{"formula": "Ca5Sn2As6", "sg": "Pbam", "case": "tin interstitial (Sn_i), at the chemical potential limit most favorable to the defect", "xc": "r2SCAN+rVV10 with HSE06 band edges", "defect formation energy at the valence band maximum (q = +4) [eV]": 2.95, "defect formation energy at the valence band maximum (q = +3) [eV]": 2.67, "defect formation energy at the valence band maximum (q = +2) [eV]": 2.17, "defect formation energy at the valence band maximum (q = +1) [eV]": 2.57, "defect formation energy at the valence band maximum (q = 0) [eV]": 2.69, "defect formation energy at the valence band maximum (q = -1) [eV]": 2.98}
{"formula": "PtGeSe", "sg": "Pca21", "case": "interstitial H", "xc": "r2SCAN with HSE06 band edges", "donor level (0/1+) above Ev [eV]": 0.85, "donor level (0/1+) below Ec [eV]": 0.01}
{"formula": "La4AmN5", "sg": "I4", "xc": "DFT (r2SCAN)", "⟨q_Bader⟩(La) [e]": 1.79, "⟨q_Bader⟩(Am) [e]": 1.71, "⟨q_Bader⟩(N) [e]": -1.78}
{"formula": "Ta2MoC2", "sg": "I4/mmm", "xc": "DFT (r2SCAN)", "cell volume per atom [Å³/atom]": 12.4}
{"formula": "(10-10)-oriented NaRhS2 surface", "sg": "P-3m1", "case": "9.3 Å thick film", "xc": "WC", "remark": "doubtful: it includes the strain energy of another functional's geometry", "surface energy per unit area [J/m^2]": 0.81}
{"formula": "F-43m InP(110) on P42/nmc HfO2(100)", "xc": "r2SCAN+rVV10 with HSE06 band edges", "valence band discontinuity ΔEv (positive if higher in the film) [eV]": 3.07, "conduction band discontinuity ΔEc (positive if higher in the film) [eV]": -1.85}
{"formula": "LiTaW3N6", "sg": "P6_322", "xc": "DFT (r2SCAN)", "net spin moment [μ_B/atom]": 0.00}
{"formula": "CrRh2Zn", "sg": "P4/mmm", "xc": "DFT (r2SCAN)", "⟨q_Bader⟩(Cr) [e]": 0.99, "⟨q_Bader⟩(Rh) [e]": -0.70, "⟨q_Bader⟩(Zn) [e]": 0.40}
{"formula": "Cd2SnS3", "sg": "C2/c", "xc": "rev-vdW-DF2", "remark": "doubtful: it includes the strain energy of another functional's geometry", "energy per atom referenced to the Immm atomic arrangement [meV/atom]": -9.972}
{"formula": "FeRh5Ir2", "sg": "I4/mmm", "xc": "DFT (r2SCAN)", "cell volume per atom [Å³/atom]": 13.7}
{"formula": "a-SiO2–Hf3Pd interface", "xc": "r2SCAN with HSE06 band edges", "remark": "a learned potential made the glass; doubtful", "hole Schottky barrier [eV]": 5.60}
{"formula": "YHfPt4Ga2", "sg": "P-6m2", "xc": "DFT (r2SCAN)", "ρλ figure of merit along the worst transport axis [×10⁻¹⁶ Ω m²]": 43.8}
{"formula": "ordered SrTe0.25S0.75", "sg": "R-3m", "xc": "r2SCAN+rVV10", "phonon cutoff frequency [cm-1]": 275, "highest zone-center longitudinal optical phonon frequency [cm-1]": 275, "average phonon frequency ⟨ω⟩ [cm-1]": 145, "Debye temperature ΘD based on the mean phonon frequency ⟨ω⟩ [K]": 277, "largest phonon DOS gap [cm-1]": 0, "zero-point energy [meV/atom]": 26.9}
{"formula": "BaZn2AsSb", "sg": "P4/nmm", "xc": "DFT (PBEsol)", "cell volume per atom [Å³/atom]": 23.6}
{"formula": "Rh3SiB", "sg": "P2_1/m", "xc": "DFT (r2SCAN)", "C_abs/V of a small sphere in water (400–700 nm) [μm²/μm³]": 14, "C_abs/V of a small sphere in water (700–1350 nm) [μm²/μm³]": 5.8}
{"formula": "Li2Pb2WO6", "sg": "P-3", "xc": "r2SCAN+rVV10", "cell volume per atom [Å³/atom]": 14.8}
{"formula": "Sc2PdCu", "sg": "P4/mmm", "xc": "hybrid DFT (HSE06)", "lowest ω_opt(Γ) (< 0 if imaginary) [cm-1]": 106.5}
{"formula": "CuB0.643Al0.357Se2", "sg": "I-42d", "case": "randomly mixed alloy", "xc": "hybrid DFT (HSE06)", "calculated band gap with SOC [eV]": 2.54}
{"formula": "cesium platinum iodide (Cs2PtI6)", "sg": "Fm-3m", "xc": "DFT (r2SCAN)", "lattice parameter along the a axis [Å]": 11.57, "mass per unit volume [g/cc]": 5.245, "mean nearest-neighbour distance [Å]": 3.010, "min. Pt–1NN distance [Å]": 2.701, "largest Pt–ligand distance in the first coordination shell [Å]": 2.701, "expt.": "a = 11.158 Å (diffraction)"}
{"formula": "NaTl3MnCl6", "sg": "R-3c", "xc": "r2SCAN+U+rVV10 shifted to the HSE06 gap", "ordinary refractive index at 589 nm": 2.02, "n (E ∥ c, λ = 589 nm)": 1.98}
{"formula": "Cs2Rb4O", "sg": "I4_1/acd", "xc": "DFT (PBEsol)", "cell volume per atom [Å³/atom]": 63.8}
{"formula": "ordered Mg0.4Cd0.4Zn0.2Te", "sg": "Cm", "xc": "DFT-LDA", "remark": "doubtful: it includes the strain energy of another functional's geometry", "enthalpy of formation [eV per atom]": -0.46}
{"formula": "NbRhP2", "sg": "Pnma", "xc": "DFT (r2SCAN)", "shear elastic modulus [GPa]": 105, "modulus of elasticity [GPa]": 266, "negative ratio of transverse to axial strain": 0.27, "mass per unit volume [g/cc]": 7.31, "bulk modulus (K) [GPa]": 195, "elastic anisotropy index Aᵁ": 0.32}
{"formula": "Ca2LaBiO6", "sg": "R-3", "xc": "DFT (r2SCAN)", "shear elastic modulus [GPa]": 57.3, "modulus of elasticity [GPa]": 147, "negative ratio of transverse to axial strain": 0.28, "mass per unit volume [g/cc]": 5.65, "bulk modulus (K) [GPa]": 112, "elastic anisotropy index Aᵁ": 0.21}
{"formula": "YSc4Pd5", "sg": "P4/mmm", "case": "(110) surface, 4.7 Å film", "xc": "HISS", "WF [eV]": 3.22}
{"formula": "amorphous Sn0.49Zn0.26Al0.18In0.07Ox", "xc": "r2SCAN+rVV10", "remark": "a learned potential made the glass; this method failed its lab check; its conductivities tend to be low", "κ at 300 K in the Allen-Feldman model [W/(m K)]": 0.806, "thermal diffusivity κ/(ρc) at 300 K [mm²/s]": 0.316}
{"formula": "UPdSb2", "sg": "P4/nmm", "xc": "MS-PBEl", "calculated band-gap energy [eV]": 0.00}
{"formula": "Zn2OS", "sg": "I-42d", "case": "lithium substituting for zinc (Li_Zn)", "xc": "r2SCAN with HSE06 band edges", "remark": "further charges may be stable", "300 K emission peak width (FWHM) for capture of a CBM electron by the 0 charge state [eV]": 0.47}
{"formula": "ordered BeZn1.5Cd0.5SeSTe", "sg": "P1", "xc": "hybrid DFT (HSE06)", "shear sound speed (polycrystalline) [km s⁻¹]": 2.497, "θD from the mean sound velocity [K]": 293.7}
{"formula": "NiCu", "sg": "P-3m1", "xc": "DFT (r2SCAN)", "maximum sphere-projected spin moment [Bohr magnetons]": 0.71}
{"formula": "CsKPuF6", "sg": "P-31c", "xc": "DFT (r2SCAN)", "separation of the two highest valence bands in the VBM spin channel [eV]": 0.00, "energy separation between the spin-up and spin-down valence-band maxima [eV]": 2.74}
{"formula": "Ta3S4", "sg": "P6_3/m", "xc": "DFT (r2SCAN)", "Δa/a (%) per 1% ΔV/V": 0.49, "axial strain εc (%) at a volume strain of 1%": 0.02}